r2SCAN gives ZrTi$_{2}$Ni$_{3}$PdAs$_{4}$ (Pm) a shear modulus of elasticity of 67.8 GPa, an elastic modulus of 176 GPa, a Poisson's coefficient ν of 0.30, a D$_{calc}$ of 7.46 g/cc, a bulk modulus under hydrostatic loading of 144 GPa and a Ranganathan–Ostoja-Starzewski anisotropy index of 0.12.

r2SCAN predicts that Zr$_{30}$In$_{5}$BBi$_{18}$ (P$\bar{3}$1m) has a shear modulus of elasticity of 57 GPa and an elastic modulus of 144 GPa.

r2SCAN gives Ti3CuC (Cmcm) a shear modulus of elasticity of 83.9 GPa, an elastic modulus of 214 GPa, a Poisson's coefficient ν of 0.28, a D$_{calc}$ of 5.38 g/cc, a bulk modulus under hydrostatic loading of 158 GPa and a Ranganathan–Ostoja-Starzewski anisotropy index of 0.21.

r2SCAN+U gives Ba2NiF6 (I4/mmm) a shear modulus of elasticity of 34.3 GPa, an elastic modulus of 88.3 GPa, a Poisson's coefficient ν of 0.29, a D$_{calc}$ of 5.54 g/cc, a bulk modulus under hydrostatic loading of 68.1 GPa and a Ranganathan–Ostoja-Starzewski anisotropy index of 0.36.

r2SCAN+U predicts that SrFe$_{4}$O$_{7}$ (P6$_{3}$/m) has a shear modulus of elasticity of 52 GPa and an elastic modulus of 138 GPa.

PBEsol predicts that HfTa$_{2}$Sb (Cmcm) has a shear modulus of elasticity of 45 GPa and an elastic modulus of 125 GPa.

r2SCAN gives MgPd3In2 (P-3m1) a shear modulus of elasticity of 37.9 GPa, an elastic modulus of 103 GPa, a Poisson's coefficient ν of 0.36, a D$_{calc}$ of 9.39 g/cc, a bulk modulus under hydrostatic loading of 126 GPa and a Ranganathan–Ostoja-Starzewski anisotropy index of 2.6.

r2SCAN+rVV10 predicts that BaNi (R$\bar{3}$m) has a shear modulus of elasticity of 5.9 GPa, an elastic modulus of 16.3 GPa, a Poisson's coefficient ν of 0.37, a D$_{calc}$ of 5.10 g/cc, a bulk modulus under hydrostatic loading of 20.3 GPa and a Ranganathan–Ostoja-Starzewski anisotropy index of 35.

r2SCAN gives ZnTi5N6 (C2/m) a shear modulus of elasticity of 178 GPa and an elastic modulus of 441 GPa.

r2SCAN gives ScAgAl2 (P4/mmm) a shear modulus of elasticity of 61 GPa and an elastic modulus of 150 GPa.

r2SCAN predicts that Ba$_2$Cu$_2$S$_5$U (C2/m, No. 12) has a shear modulus of elasticity of 31.0 GPa, an elastic modulus of 78.3 GPa, a Poisson's coefficient ν of 0.26, a D$_{calc}$ of 5.66 g/cc, a bulk modulus under hydrostatic loading of 55.1 GPa and a Ranganathan–Ostoja-Starzewski anisotropy index of 0.44.

r2SCAN gives Ta$_{6}$Mn$_{5}$Co (Immm) a shear modulus of elasticity of 120 GPa, an elastic modulus of 310 GPa, a Poisson's coefficient ν of 0.29, a D$_{calc}$ of 13.9 g/cc, a bulk modulus under hydrostatic loading of 248 GPa and a Ranganathan–Ostoja-Starzewski anisotropy index of 0.22.

r2SCAN predicts that IrSe2 (Pnma) has a shear modulus of elasticity of 63.5 GPa, an elastic modulus of 161 GPa, a Poisson's coefficient ν of 0.27, a D$_{calc}$ of 9.78 g/cc, a bulk modulus under hydrostatic loading of 117 GPa and a Ranganathan–Ostoja-Starzewski anisotropy index of 0.22.

r2SCAN gives Dy$_{9}$Y$_{6}$H$_{4}$O$_{15}$F$_{11}$ (Cm) a shear modulus of elasticity of 72 GPa and an elastic modulus of 186 GPa.

r2SCAN predicts that La13Gd3O24 (P1) has a shear modulus of elasticity of 44.6 GPa, an elastic modulus of 119 GPa, a Poisson's coefficient ν of 0.34, a D$_{calc}$ of 6.18 g/cc, a bulk modulus under hydrostatic loading of 123 GPa and a Ranganathan–Ostoja-Starzewski anisotropy index of 0.18.

r2SCAN gives Ba$_{3}$Ti$_{2}$O$_{7}$ (Fmm2) a shear modulus of elasticity of 52.6 GPa, an elastic modulus of 134 GPa, a Poisson's coefficient ν of 0.28, a D$_{calc}$ of 5.95 g/cc, a bulk modulus under hydrostatic loading of 99.5 GPa and a Ranganathan–Ostoja-Starzewski anisotropy index of 0.92.

In the lab, Ir (Fm-3m) shows a Poisson's ratio of 0.26, a density of 22.5 g/cm³ (given as specific gravity) and a bulk modulus of 371 GPa (polycrystal, 298 K). In the lab, Ir (fcc, Fm-3m) shows a shear modulus of 210 GPa (293 K) and a Young's modulus of 530 GPa (298 K, annealed). r2SCAN predicts that hexagonal close-packed iridium has a shear modulus of elasticity of 151 GPa, an elastic modulus of 400 GPa, a Poisson's coefficient ν of 0.32, a D$_{calc}$ of 22.4 g/cc, a bulk modulus under hydrostatic loading of 376 GPa and a Ranganathan–Ostoja-Starzewski anisotropy index of 0.78.

r2SCAN predicts that CaPd$_{7}$Sb$_{2}$ (I4/mmm) has a shear modulus of elasticity of 30.9 GPa, an elastic modulus of 85.4 GPa, a Poisson's coefficient ν of 0.38, a D$_{calc}$ of 9.28 g/cc, a bulk modulus under hydrostatic loading of 121 GPa and a Ranganathan–Ostoja-Starzewski anisotropy index of 1.9.

PBEsol predicts that Sr$_{2}$Cu$_{3}$Zn$_{8}$Al$_{6}$ (R$\bar{3}$m) has a shear modulus of elasticity of 56 GPa and an elastic modulus of 138 GPa.

PBEsol gives W$_{2}$AlGeB$_{2}$ (Amm2) a shear modulus of elasticity of 140 GPa and an elastic modulus of 351 GPa.

r2SCAN+U gives Cu$_{2}$AlCrO$_{4}$ (P$\bar{3}$m1) a shear modulus of elasticity of 72.2 GPa, an elastic modulus of 191 GPa, a Poisson's coefficient ν of 0.32, a D$_{calc}$ of 5.41 g/cc, a bulk modulus under hydrostatic loading of 167 GPa and a Ranganathan–Ostoja-Starzewski anisotropy index of 2.1.

r2SCAN predicts that Pt$_{2}$In$_{3}$ (P$\bar{3}$m1) has a shear modulus of elasticity of 47 GPa and an elastic modulus of 126 GPa.

r2SCAN gives Mg$_{2}$IrGe$_{2}$ (C2/m) a shear modulus of elasticity of 34.7 GPa, an elastic modulus of 92.6 GPa, a Poisson's coefficient ν of 0.33, a D$_{calc}$ of 7.16 g/cc, a bulk modulus under hydrostatic loading of 91.3 GPa and a Ranganathan–Ostoja-Starzewski anisotropy index of 0.75.

r2SCAN predicts that Fe$_{6}$GaSi (P4/mmm) has a shear modulus of elasticity of 72.8 GPa, an elastic modulus of 191 GPa, a Poisson's coefficient ν of 0.32, a D$_{calc}$ of 7.62 g/cc, a bulk modulus under hydrostatic loading of 173 GPa and a Ranganathan–Ostoja-Starzewski anisotropy index of 2.6.

r2SCAN+rVV10 gives C$_{24}$H$_{16}$Cu$_{4}$N$_{30}$ (P$\bar{1}$) a shear modulus of elasticity of 5.8 GPa, an elastic modulus of 15.5 GPa, a Poisson's coefficient ν of 0.33, a D$_{calc}$ of 2.05 g/cc, a bulk modulus under hydrostatic loading of 11.5 GPa and a Ranganathan–Ostoja-Starzewski anisotropy index of 3.0.

PBEsol predicts that Gd3Pd5 (Cmcm) has a shear modulus of elasticity of 24 GPa and an elastic modulus of 68 GPa.

r2SCAN predicts that ReSi2O3(PO4)3 (P-1) has a shear modulus of elasticity of 39.6 GPa, an elastic modulus of 88.9 GPa, a Poisson's coefficient ν of 0.12, a D$_{calc}$ of 3.40 g/cc, a bulk modulus under hydrostatic loading of 34.8 GPa and a Ranganathan–Ostoja-Starzewski anisotropy index of 1.8.

r2SCAN gives Ca3Sc4O8 (P4332) a shear modulus of elasticity of 90 GPa and an elastic modulus of 222 GPa.

r2SCAN gives VCo4Ga3 (I4/mmm) a shear modulus of elasticity of 90.5 GPa, an elastic modulus of 234 GPa, a Poisson's coefficient ν of 0.29, a D$_{calc}$ of 8.77 g/cc, a bulk modulus under hydrostatic loading of 187 GPa and a Ranganathan–Ostoja-Starzewski anisotropy index of 0.71.

r2SCAN gives Ag$_{2}$Zr(PO$_{4}$)$_{2}$ (P$\bar{3}$) a shear modulus of elasticity of 17.7 GPa, an elastic modulus of 49.0 GPa, a Poisson's coefficient ν of 0.39, a D$_{calc}$ of 4.45 g/cc, a bulk modulus under hydrostatic loading of 68.0 GPa and a Ranganathan–Ostoja-Starzewski anisotropy index of 3.3.

r2SCAN+U+rVV10 predicts that Sr$_{2}$Cu$_{2}$O$_{5}$ (Pna2$_{1}$) has a shear modulus of elasticity of 25 GPa and an elastic modulus of 65 GPa.

r2SCAN gives Ca2TaNbN4 (P2/m) a shear modulus of elasticity of 153 GPa, an elastic modulus of 368 GPa, a Poisson's coefficient ν of 0.21, a D$_{calc}$ of 7.06 g/cc, a bulk modulus under hydrostatic loading of 209 GPa and a Ranganathan–Ostoja-Starzewski anisotropy index of 0.09.